With HSE06 hybrid DFT, we obtain for NiTiSi in P6̄2m a mean density of states in a window of roughly ±0.2 eV centred on E_F of 0.387 states/eV per atom.
Calculations on wurtzite BeS (+1% (0001) biaxial strain) with DFT (PBEsol) (remark: without LO-TO splitting) yield a maximum zone-center phonon frequency (no LO-TO splitting) of 607 1/cm.
Calculations on AlGa₂ZnY in I4̄m2 with r2SCAN meta-GGA yield an unsigned quadrupole coupling constant (QCC) of Al of 4.86 MHz and a highest NQR transition frequency for Al of 1.46 MHz.
With r2SCAN meta-GGA, we obtain for BiZr₄Sb in I4mm an imaginary part of the interband dielectric function at 3 eV of 12 and an imaginary part of the interband dielectric function at 5 eV of 13.
With r2SCAN+rVV10, we obtain for C₆H₆AgNO₃S in P2₁/c a bulk-to-shear modulus ratio of 3.31, a longitudinal sound velocity of 3.87 km s⁻¹, a shear wave velocity of 1.79 km s⁻¹, an average speed of sound of 2.02 km s⁻¹, a Debye temperature (Θ_D) of 277 K and a minimum phonon thermal conductivity of 0.88 W/mK.
With r2SCAN meta-GGA, we obtain for the O 1s core level of Ga₂Ca₂O₅ in Ima2 (reference: IrO2, in space group 136) an E_B measured from E_VBM of 528.64 eV, a core-level shift (CLS) of -1.36 eV, an initial-state shift of -3.19 eV and a screening contribution to the core-level shift of 1.83 eV.
With the RPA on formation and cohesion (on r2SCAN's orbitals), we obtain for V₅C₂ in C2/c a RPA formation energy of -0.41 eV/atom.
Calculations on the Va_P defect in ZnBaPF in P4/nmm (defect formation energy minimized over growth conditions) with r2SCAN with HSE06 band edges (remark: further charges may be stable) yield a formation energy with the Fermi level at midgap of 0.74 eV.
Calculations on SnTl₂S₂ in P2₁/c with r2SCAN+rVV10 yield a volume of 28 A^3/atom.
Calculations on scheelite-type MoSrO₄ in I4₁/a with r2SCAN meta-GGA yield an O rms vibrational amplitude per axis at 0 K of 6.2 pm, an O rms vibrational amplitude per axis at 300 K of 10.4 pm, a Sr rms vibrational amplitude per axis at 0 K of 4.0 pm, a Sr rms vibrational amplitude per axis at 300 K of 8.5 pm, a Mo rms vibrational amplitude per axis at 0 K of 3.6 pm and a Mo rms vibrational amplitude per axis at 300 K of 7.9 pm.
Calculations on LiNbO3-type NiTiO₃ with PBEsol+SOC (remark: not the ground state) yield a calculated band-gap energy of 0.7 eV.
Calculations on CsCl-type AgLi in Pm3̄m with r2SCAN meta-GGA yield a volume of 16 A^3/atom. In the lab, AgLi (Pm-3m) shows a volume of 15.90 Å³/atom (diffraction).